Task: estimate the r²SCAN shifted to the HSE06 gap result for NaAgO [I4/mmm].
Answer: refractive index at long wavelengths 2.05, electronic permittivity 4.20, refractive index at 589 nm 2.17, birefringence at long wavelengths 0.145, birefringence at 589 nm 0.187 and onset of direct absorption at 1 per μm 2.66 eV

Task: estimate the DFT-r2SCAN result for Y(OH)S [P21/m].
Answer: bulk modulus 74 GPa

Q: What does r²SCAN+D3(BJ)-ATM give for ordered Ba0.5Sr0.5Cl2 [R-3m]?
A: The mean electronic relative permittivity is 2.796, the long-wavelength refractive index (mean over directions) is 1.672 and the birefringence (extraordinary less ordinary index) is 0.001.

Q: What does r²SCAN+U give for CuNi2TeO6 [P1]?
A: The site moments (Cu) is 0.68 μB.

Task: estimate the r²SCAN+rVV10 result for RbTlGeOSeS [C2/m].
Answer: energy above hull 30 meV/atom, cohesive energy 3.74 eV/atom, density 5.11 g/cm³ and formation energy with spin-orbit coupling -1.078 eV/atom

Q: What does DFT-PBEsol give for Sr2LaTaO6 [R-3]?
A: The lowest optical phonon at the zone centre (negative if imaginary) is 77.81 cm⁻¹, the mean electronic relative permittivity is 4.477, the long-wavelength refractive index (mean over directions) is 2.116 and the birefringence (extraordinary less ordinary index) is -0.025.

Task: estimate the DFT-r2SCAN result for glaserite-type K3YV2O8.
Answer: field gradient Vzz (Y) -2.76 ×10²¹ V/m², field gradient's asymmetry (Y) 0.00, field gradient Vzz (V) -2.78 ×10²¹ V/m², field gradient's asymmetry (V) 0.00, quadrupole coupling size (V) 3.50 MHz and highest NQR line (V) 0.750 MHz

Q: What does r²SCAN+U shifted to the HSE06 gap give for Cs2Li2NiF6 [C2/m]?
A: The refractive index at 589 nm (along c) is 1.54, the refractive index at 589 nm (along b) is 1.54 and the refractive index at 589 nm (perpendicular to the bc plane) is 1.55.

Task: estimate the DFT-r2SCAN result for Ca3Ag7Zn4 [C2/m].
Answer: interband ε2 (0.5 eV) 106, interband ε2 (0.75 eV) 64, interband ε2 (1 eV) 39, interband ε2 (1.25 eV) 28, interband ε2 (1.5 eV) 20 and interband ε2 (2 eV) 9.7

Task: estimate the DFT-r2SCAN result for TaWV2P4 [Fmm2].
Answer: density of states within about 0.2 eV of the Fermi level 0.404 states/eV per atom

Q: What does GW (G₀W₀@r²SCAN) give for SmSnF7 [P2_1/c] (remark: 4f levels left out)?
A: The calculated band gap is 9.98 eV.

Task: estimate the r²SCAN+rVV10 result for PrHg(100) (Pm-3m) on top of YZn(110) (Pm-3m).
Answer: work of separation 2.01 J/m², shortest distance across 2.65 Å and contact potential 0.44 eV

Q: What does r²SCAN+rVV10 give for Fr2HfSe3 [Cmcm]?
A: The electrons per atom (filled shells, Hf 5d) is 2.7, the electrons per atom (filled shells, Se 4p) is 4.9 and the band centre from the valence band top (filled shells, Se 4p) is -1.63 eV.

Task: estimate the r²SCAN+U+rVV10 result for Rb2CuMnI6 [Cm].
Answer: spin polarisation of current 100 %

Task: estimate the r²SCAN+rVV10 shifted to the HSE06 gap result for LiTlZrCl6 [P-31c].
Answer: onset of direct absorption at 1 per μm 4.07 eV, calculated onset above band gap 0.31 eV, onset of direct absorption at 10 per μm 4.18 eV, direct absorption at 589 nm 0.00 per μm and efficiency of an ideal solar cell 0.5 μm thick by direct absorption 0.0 %

Task: estimate the RPA+ on r²SCAN's orbitals result for vacancy-assisted diffusion of substitutional S on O sites in α-quartz SiO2 (q=0) (remark: At the highest saddle the closed shell isn't the lowest electronic state; this method missed its lab check).
Answer: migration barrier (along [0 0 1]) 5.03 eV

Task: estimate the HSE06 + spin-orbit coupling result for mobile holes (h⁺) in HfBe5 [P6/mmm].
Answer: Seebeck coefficient at 600 K (doping 1e+18 per cm³) 16 μV/K, Seebeck coefficient at 600 K (doping 1e+19 per cm³) 16 μV/K, Seebeck coefficient at 600 K (doping 1e+20 per cm³) 16 μV/K and Seebeck coefficient at 600 K (doping 1e+21 per cm³) 16 μV/K

Q: What does r²SCAN shifted to the HSE06 gap give for CsC2N5 [C2/c]?
A: The refractive index at long wavelengths is 1.69, the electronic permittivity is 2.85, the refractive index at 589 nm is 1.72, the birefringence at long wavelengths is 0.435, the birefringence at 589 nm is 0.475 and the Abbe number is 33.

Q: What does DFT-r2SCAN give for Sc2PtS [Cmcm]?
A: The states at the Fermi level is 0.51 per eV per atom.

Task: estimate the TASK result for BaBi2S6 [P-31m].
Answer: electron effective mass 0.85 m_e

Task: estimate the DFT-PBEsol result for LiCd2Ti6C3 [Cm].
Answer: density 5.295 g/cm³, mean distance to the nearest neighbour 2.311 Å, lattice constant a 5.264 Å, lattice constant b 9.129 Å, lattice constant c 7.458 Å and β of the conventional cell 103.8 °

Task: estimate the DFT-r2SCAN result for ZnAl2S2TeSe [P1].
Answer: formation energy -0.97 eV/atom

Task: estimate the MACE-MPA-0 (machine-learned potential) result for TiMoCo6 [P-6m2].
Answer: bulk modulus 197 GPa

Q: What does DFT-HSE06 give for ordered AlSb0.5P0.5 [I-42d]?
A: The calculated least direct gap is 1.81 eV.

Q: What does HSE06 + spin-orbit coupling give for InSbSe2 [R-3m]?
A: The undoped Seebeck coefficient with scattering by density of states (300 K) is 28 μV/K, the undoped Seebeck coefficient with scattering by density of states (600 K) is 19 μV/K and the undoped Seebeck coefficient with scattering by density of states (900 K) is 15 μV/K.

Task: estimate the DFT-r2SCAN result for PbAsO2Cl [P2_12_12_1].
Answer: mean Bader basin volume (Pb) 23.0 Å³, mean Bader basin volume (As) 17.6 Å³, mean Bader basin volume (O) 14.6 Å³ and mean Bader basin volume (Cl) 30.5 Å³

Task: estimate the an estimate of Ce³⁺'s light (PBEsol ΔSCF and a learned potential's force constants, scaled to measurement) result for Lu2ZrO5 [Cmcm].
Answer: estimated energy of Ce³⁺'s 5d-4f emission 2.92 eV

Task: estimate the r²SCAN+rVV10 result for BaAu2Bi2 [P2_1/m].
Answer: interband ε2 (0.5 eV) 38, interband ε2 (0.75 eV) 27, interband ε2 (1 eV) 20, interband ε2 (1.25 eV) 20, interband ε2 (1.5 eV) 23 and interband ε2 (2 eV) 16

Task: estimate the DFT-PBEsol result for Rb2MnSnS4 [I-42m].
Answer: volume 25.8 Å³/atom

Q: What does DFT-r2SCAN give for LaSb [I4_1md]?
A: The magnetic moment is 0.00 μB/atom.

Q: What does DFT-r2SCAN give for Ba3ZnRuIrO9 [P-3m1]?
A: The Curie Weiss temperature is -189 K.

Task: estimate the r²SCAN+U result for Ag4NiF7 [P-1].
Answer: electrons per atom (filled shells, Ag 4d) 9.7, band centre from the Fermi level (filled shells, Ag 4d) -1.73 eV, electrons per atom (filled shells, Ni 3d) 8.1, band centre from the Fermi level (filled shells, Ni 3d) -2.40 eV, electrons per atom (filled shells, F 2p) 5.7 and band centre from the Fermi level (filled shells, F 2p) -3.85 eV